DFT results

orthorhombic Al1 C1 Ti3 (space group Cmcm) / r²SCAN / G-modulus: 109 GPa / modulus of elasticity in tension: 263 GPa / Poisson's ratio ν: 0.21 / ρ_calc: 4.22 g/cc / bulk modulus (K): 148 GPa / A^U: 0.09 [lab value: Al1 C1 Ti3 (Pm-3m): shear modulus 83.4 GPa (powder), Young's modulus 208.9 GPa (powder), Poisson's ratio 0.25 (powder), bulk modulus 140.4 GPa (powder)]
tetragonal Mg1 Pd6 Ti1 (space group P4/mmm) / r²SCAN / G-modulus: 61.0 GPa / modulus of elasticity in tension: 163 GPa / Poisson's ratio ν: 0.33 / ρ_calc: 9.85 g/cc / bulk modulus (K): 164 GPa / A^U: 1.4
rhombohedral Bi2 Ge1 Se4 (space group R3m) / r2SCAN+rVV10 / G-modulus: 22 GPa / modulus of elasticity in tension: 54 GPa
Hf2TiPd4P4 (space group Pm) / r²SCAN / G-modulus: 68.9 GPa / modulus of elasticity in tension: 180 GPa / Poisson's ratio ν: 0.31 / ρ_calc: 8.95 g/cc / bulk modulus (K): 153 GPa / A^U: 0.26
trigonal Ag1 P2 Se6 Y1 (space group P-31c) / r2SCAN+rVV10 / G-modulus: 13.6 GPa / modulus of elasticity in tension: 34.8 GPa / Poisson's ratio ν: 0.28 / ρ_calc: 4.77 g/cc / bulk modulus (K): 23.0 GPa / A^U: 1.3
tetragonal Pd2 Pt3 Rh1 (space group P4/mmm) / r²SCAN / G-modulus: 77.4 GPa / modulus of elasticity in tension: 209 GPa / Poisson's ratio ν: 0.35 / ρ_calc: 16.7 g/cc / bulk modulus (K): 226 GPa / A^U: 0.59
Y3MgOs2Ir2 (space group P4/mmm) / r²SCAN / G-modulus: 52 GPa / modulus of elasticity in tension: 138 GPa
monoclinic Li1 Mo4 Nd2 O16 Tl1 (space group C2/c) / r²SCAN / G-modulus: 23.9 GPa / modulus of elasticity in tension: 61.8 GPa / Poisson's ratio ν: 0.29 / ρ_calc: 5.59 g/cc / bulk modulus (K): 46.1 GPa / A^U: 0.97
rhombohedral Fe3 Sb2 Ti2 (space group R3m) / r²SCAN / G-modulus: 87 GPa / modulus of elasticity in tension: 196 GPa
rhombohedral Ag3 S3 Y1 (space group R-3) / r²SCAN / G-modulus: 10.1 GPa / modulus of elasticity in tension: 28.9 GPa / Poisson's ratio ν: 0.43 / ρ_calc: 5.62 g/cc / bulk modulus (K): 69.8 GPa / A^U: 9.1
tetragonal ordered Hf0.5Ti0.5Rh (space group P4/mmm) / r²SCAN / G-modulus: 43.3 GPa / modulus of elasticity in tension: 121 GPa / Poisson's ratio ν: 0.40 / ρ_calc: 11.2 g/cc / bulk modulus (K): 193 GPa / A^U: 0.21
monoclinic C12H17ClFNO (space group P21) / r2SCAN+rVV10 / G-modulus: 5.5 GPa / modulus of elasticity in tension: 14.7 GPa / Poisson's ratio ν: 0.34 / ρ_calc: 1.42 g/cc / bulk modulus (K): 14.2 GPa / A^U: 0.97
tetragonal Cu2 Hg1 O2 (space group P41212) / r2SCAN+U / G-modulus: 13 GPa / modulus of elasticity in tension: 37 GPa
hexagonal B1 La1 Ni1 Pt3 (space group P6/mmm) / r²SCAN / G-modulus: 77.3 GPa / modulus of elasticity in tension: 203 GPa / Poisson's ratio ν: 0.32 / ρ_calc: 13.9 g/cc / bulk modulus (K): 184 GPa / A^U: 0.19
MnScAlS4 (space group Imma) / r²SCAN / G-modulus: 39.0 GPa / modulus of elasticity in tension: 101 GPa / Poisson's ratio ν: 0.30 / ρ_calc: 3.04 g/cc / bulk modulus (K): 85.4 GPa / A^U: 0.27
monoclinic Be1 Cs2 O2 (space group P21/c) / r2SCAN+rVV10 / G-modulus: 8 GPa / modulus of elasticity in tension: 22 GPa
cubic Cr3 N1 Nb3 (space group Fd-3m) / r²SCAN / G-modulus: 119 GPa / modulus of elasticity in tension: 301 GPa
Zr4BN3 (space group R-3m) / r²SCAN / G-modulus: 149 GPa / modulus of elasticity in tension: 367 GPa
trigonal Sb1 Se1 (space group P-3m1) / r2SCAN+rVV10 / G-modulus: 21 GPa / modulus of elasticity in tension: 52 GPa
hexagonal Ga1 Ni1 Y1 (space group P63/mmc) / r²SCAN / G-modulus: 31.0 GPa / modulus of elasticity in tension: 83.9 GPa / Poisson's ratio ν: 0.35 / ρ_calc: 6.51 g/cc / bulk modulus (K): 86.9 GPa / A^U: 0.91
BaMn2O(PO4)2 (space group C2) / r2SCAN+U / G-modulus: 30.9 GPa / modulus of elasticity in tension: 80.1 GPa / Poisson's ratio ν: 0.30 / ρ_calc: 4.03 g/cc / bulk modulus (K): 56.0 GPa / A^U: 1.9
hexagonal nickel germanide (space group P6/mmm) / r²SCAN / G-modulus: 64.4 GPa / modulus of elasticity in tension: 169 GPa / Poisson's ratio ν: 0.31 / ρ_calc: 7.84 g/cc / bulk modulus (K): 152 GPa / A^U: 0.10
hexagonal Au1 Dy1 Ge1 (space group P63mc) / r²SCAN / G-modulus: 50.9 GPa / modulus of elasticity in tension: 131 GPa / Poisson's ratio ν: 0.29 / ρ_calc: 11.5 g/cc / bulk modulus (K): 100 GPa / A^U: 0.26
trigonal C2 In2 Nb3 Zr1 (space group P3m1) / r²SCAN / G-modulus: 99.9 GPa / modulus of elasticity in tension: 248 GPa / Poisson's ratio ν: 0.24 / ρ_calc: 7.91 g/cc / bulk modulus (K): 160 GPa / A^U: 0.01